Calculated properties

Crystal	Space group	Case	expt.	Method	Remark	Result
Ti2TaS5Se	P3m1	-	-	r2SCAN+D3(BJ)	-	lowest optical-branch frequency at the BZ center (negative for an imaginary mode) 27.09 1/cm
TiTa4S10	R3m	-	-	r2SCAN+rVV10	-	cell volume per atom 20 A^3/atom
AgSi2BO6	C2/c	-	-	DFT-r2SCAN	-	RMS atomic displacement (Ag, a axis, 298 K) 0.164 angstrom; rms displacement of Ag along the b axis at 298 K 0.158 angstrom; rms displacement of Ag along c at 298 K 0.091 angstrom; RMS atomic displacement (Si, a axis, 298 K) 0.068 angstrom; rms displacement of Si along the b axis at 298 K 0.068 angstrom; rms displacement of Si along c at 298 K 0.066 angstrom
Be2Zn2STe3	Pmm2	at 2 GPa	-	TASK	-	threshold energy for strong absorption (10 per micrometer) 4.002 eV; 589 nm reflectivity 19.19 %; real part of the complex refractive index at 589 nm 2.559; extinction coefficient at 589 nm 0.000; real part of the complex refractive index at 193 nm 2.928; extinction coefficient at 193 nm 2.558
ZrSnSi2O7	C2	-	-	DFT-r2SCAN	-	stiffness matrix element C44 71.4 GPa; stiffness matrix element C55 87.2 GPa; stiffness matrix element C66 49.3 GPa; stiffness matrix element C15 -9.2 GPa; stiffness matrix element C25 27.6 GPa; stiffness matrix element C35 14.6 GPa
Ti2CrN	P63/mmc	-	-	DFT-r2SCAN	-	net spin moment 0.6 μB per atom
Sr2Mn3Sb2O2	I4/mmm	spins alternating (100) planes	Sr2Mn3Sb2O2 (I4/mmm): ordered moment 4.2 μB (for Mn, neutron powder diffraction)	DFT-HSE06	-	maximum site-projected spin moment 4.479 μB
a-Al2O3-P2O5 (molar ratio 78:22)	-	-	-	r2SCAN with HSE06's shift	a learned potential made the glass	calculated Tauc bandgap Eg 6.248 eV; RI at 633 nm 1.605
KHCl2	R-3m	-	-	r2SCAN+D3(BJ)	-	cell volume per atom 30 A^3/atom
Ca8Cr3RhV4O24	P-1	-	-	derived from Berry phases for the Born charges (r2SCAN+U)	-	max. principal BEC of V 10.81 e
Ag3ZnIn2	P4/mmm	-	-	DFT-PBEsol	-	lowest optical-branch frequency at the BZ center (negative for an imaginary mode) 35.30 1/cm
Tl4AgZn3F12	Im-3m	-	-	r2SCAN shifted to the HSE06 gap	-	zero-frequency electronic refractive index 1.95; optical dielectric constant 3.79; real part of the complex refractive index at 589 nm 2.17; absorption threshold for vertical transitions at α = 1 μm⁻¹ 1.58 eV; calculated absorption onset relative to the band gap 0.13 eV; absorption threshold for vertical transitions at α = 10 μm⁻¹ 2.12 eV
SrLaEuNbO6	P-1	(001) surface	-	DFT-r2SCAN	may be polar	surface energy γ 1.0 J/m^2
Sr2CuO2Cl2	I4/mmm	-	Néel temperature 256 K (by neutron scattering), highest magnon energy 310 meV	DFT-r2SCAN	-	Néel transition temperature 197 K; T_ord (mean field) 403 K; Weiss temperature -268 K; energy width of the spin-wave spectrum 467 meV; maximum magnon propagation speed 150 km/s
SrAlSb	Pnma	-	-	r2SCAN+rVV10	-	ε″ (interband, 3 eV) 15; ε″ (interband, 5 eV) 6.2
L1₂-ordered Pt3Ag	-	Lu substituting for Ag, 1 in 8	-	DFT-HSE06	-	density of electronic states g(E) within roughly 0.4 eV on either side of the Fermi level 0.624 states/eV per atom
6H-Ba4Ta2O9	P6_3/m	vacant O site, site 6h at 0.47 0.05 0.25	-	r2SCAN with HSE06 band edges	From another starting structure this defect rearranged the whole cell, so a lower form exists, its energies are upper limits, and its levels may be wrong	number of unpaired electrons per defect of charge +2 0.00; number of unpaired electrons per defect of charge +1 1; number of unpaired electrons per defect of charge 0 0.00; number of unpaired electrons per defect of charge -1 1
Yb2ZnSe4	Fd-3m	-	-	r2SCAN+rVV10	-	theoretical density 6.71 g/cm^3
La5RhBi2	Pnma	-	-	r2SCAN+rVV10	-	cell volume per atom 32 A^3/atom
C15 Laves phase BaPt2	-	-	-	DFT-r2SCAN	-	stiffness matrix element C11 163 GPa; stiffness matrix element C12 92.2 GPa; stiffness matrix element C44 45.1 GPa
EuPSe3	P2_1/c	at 600 K	-	r2SCAN+rVV10	-	lattice thermal conductivity κL of an individual 100 nm crystallite along the a axis 0.50 W/(m·K); single-grain lattice thermal conductivity κl (b axis, 100 nm grain) 0.53 W/(m·K); c-axis lattice thermal conductivity of a single 100 nm grain 0.63 W/(m·K)
Ba7CuBi2	Cmc2_1	-	-	r2SCAN+rVV10	-	cell volume per atom 46 A^3/atom
Cs6Au2H3Cl	C2/m	-	-	r2SCAN+rVV10	-	mean Bader charge on cesium atoms 0.77 e; mean Bader charge on gold atoms -0.75 e; mean Bader charge on hydrogen atoms -0.76 e; mean Bader charge on chlorine atoms -0.85 e
LiPd(10-10)/hexagonal niobium nitride (10-10)	-	-	-	r2SCAN+rVV10	-	work of interfacial separation 2.00 J/m^2; shortest nearest-neighbour distance across the interface 2.08 angstrom; contact potential difference V_CPD -2.38 eV
δ-GaSe	P63mc	Br on Se's site, site 2a at 0 0 0.36, in the growth that favours it most	-	r2SCAN+rVV10 with HSE06 band edges	-	defect formation energy at the valence band maximum (q = +1) 0.14 eV; defect formation energy at the valence band maximum (q = 0) 1.33 eV; defect formation energy at the valence band maximum (q = -1) 2.59 eV
Y2ScNi2Bi5	Pm	-	-	r2SCAN+rVV10	-	ΔEf -0.6 eV/atom
Na2ScInCl6	R3	+0.75% uniaxial strain along [1-100]	-	DFT-HSE06	-	calculated direct gap Eg,dir 3.673 eV
Al5O6(BO3)	Cmc2_1	at 600 K	-	DFT-r2SCAN	-	phononic part of the thermal conductivity for heat flow along the crystallographic a axis 6.1 W/(m·K); κL along b 3.7 W/(m·K); lattice thermal conductivity along the c axis 4.8 W/(m·K)
CuMgMn3O8	Cm	-	-	r2SCAN+U and HSE06	-	centre of the most intense infrared absorption band 440 1/cm; IIR of the strongest band 2940 km/mol; sum of IR intensities 10777 km/mol; frequency of the highest polar LO mode 737 1/cm
Sc2Pd4GaAl	P4/mmm	-	-	DFT-r2SCAN	-	maximum ρλ over the transport axes 10.2 ×10⁻¹⁶ Ω m²
Mg2Pd2In	Immm	-	-	DFT-r2SCAN	-	palladium 4d occupation number per atom 9.5; Pd 4d-band center vs. EF (occupied states) -3.30 eV; indium 5s occupation number per atom 1.4; In 5s-band center vs. EF (occupied states) -5.91 eV; indium 5p occupation number per atom 2.8; In 5p-band center vs. EF (occupied states) -3.08 eV
Rb3YF6	Fm-3m	-	-	DFT-r2SCAN	-	Y–F nearest-neighbor distance 2.16 angstrom; Rb–F nearest-neighbor distance 2.63 angstrom